composition	unit-cell volume (experimental) [Å³]
ZrCoBi (F-43m, Z = 4, polycrystal, X-ray diffraction)	235
NdNi4B (Imma, Z = 12, diffraction)	927
CaMoO4 (I41/a, 24 atoms per cell, diffraction)	312
Gd3Ga5O12 (garnet, Ia-3d, 160 atoms per cell, single crystal)	1900